Simulation summary

Compound; Symmetry; Case; Method; Remark; E_f [eV per atom]; lab value
Al₆Rh₂IrCo₂Ru; Fmm2, orthorhombic; -; MACE-MPA-0 (machine-learned potential); -; -0.84; -
AlZnSc₂; P4/mmm, tetragonal; -; DFT-r2SCAN; -; -0.47; -
AlFeCuO₄; P4₁22, tetragonal; -; r2SCAN+U; -; -1.98; -
Ta₂Si; I4/mcm, tetragonal; -; DFT-PBEsol; -; -0.60; formation enthalpy = -127 kJ/mol, or -0.438 eV/atom (298 K)
Pt₄MoV; Pmmm, orthorhombic; -; DFT-r2SCAN; -; -0.49; -
Fe₉Nb₂La; R3̄m, rhombohedral; -; DFT-r2SCAN; -; 0.07; -
Ba2ScSbO6; Fm-3m; -; DFT-r2SCAN; -; -3.01; -
InScBa₂Se₅; Cmc2₁, orthorhombic; -; r2SCAN+rVV10; -; -1.86; -
Al₂NiY; Cmcm, orthorhombic; -; HSEsol; -; -0.73; -
Au₆ThRb₂; P6̄2m, hexagonal; -; r2SCAN+rVV10; -; -0.09; -
NbTaZrN; P2₁/m, monoclinic; 2 + 2 superlattice; DFT-r2SCAN; -; -0.96; -
In₂Pd₄MgSc; R3̄m, rhombohedral; -; DFT-r2SCAN; -; -0.79; -
CsC₁₀; Im3̄, cubic; -; DFT-r2SCAN; -; 0.18; -
Sn₂Pd₂Li; P3̄m1, trigonal; -; DFT-r2SCAN; -; -0.56; -
InAg₃Mg₂; P3̄m1, trigonal; -; DFT-r2SCAN; -; -0.18; -
Sr₂SSe; P4/mmm, tetragonal; -; DFT-HSE06; doubtful: it includes the strain energy of another functional's geometry; -2.27; -
Ga₂InZr; I4̄m2, tetragonal; -; DFT-r2SCAN; -; -0.45; -
TiSr₂GeO₆; Fm3̄m, cubic; -; DFT-HSE06; -; -2.80; -
Pt₂NiCo; P4/mmm, tetragonal; -; DFT-r2SCAN; -; -0.13; -
Sc₃YAs₄; Cmmm, orthorhombic; -; DFT-r2SCAN; -; -1.63; -
Sn₇Si₅; Cm, monoclinic; -; DFT-PBEsol; -; 0.20; -
U₂H₂Br₃Cl; P3m1, trigonal; -; r2SCAN+rVV10; -; -1.45; -
Zn2La; Fd-3m; -; SCAN; doubtful: it includes the strain energy of another functional's geometry; -0.37; Zn2La (Imma): formation enthalpy = -101 kJ/mol (at 298 K, by solution calorimetry in tin)
Ag₂Pd₃Y₂; C2/m, monoclinic; -; DFT-r2SCAN; -; -0.62; -
Mo₂WV₂; R3̄m, rhombohedral; -; DFT-r2SCAN; -; -0.12; -
olivine NiLiPO₄; -; -; r2SCAN+U; -; -2.26; -
C₂N₂; Pa3̄, cubic; -; r2SCAN+rVV10; -; 0.73; -
rutile-type MnF₂; -; -; vdW-DF3-opt2; -; -2.43; formation enthalpy = -803 kJ/mol (298 K)
ZnMgSi; P4₂/mmc, tetragonal; 1 + 1 superlattice; WC; doubtful: it includes the strain energy of another functional's geometry; 0.00; -
Sc2RuBi; P4/mmm; -; DFT-r2SCAN; -; -0.58; -
GaNi₉Cr₂; P4/mmm, tetragonal; -; DFT-r2SCAN; -; -0.08; -
Cu₂Te₂O₅Br₂; P4̄, tetragonal; -; DFT-r2SCAN; -; -0.85; -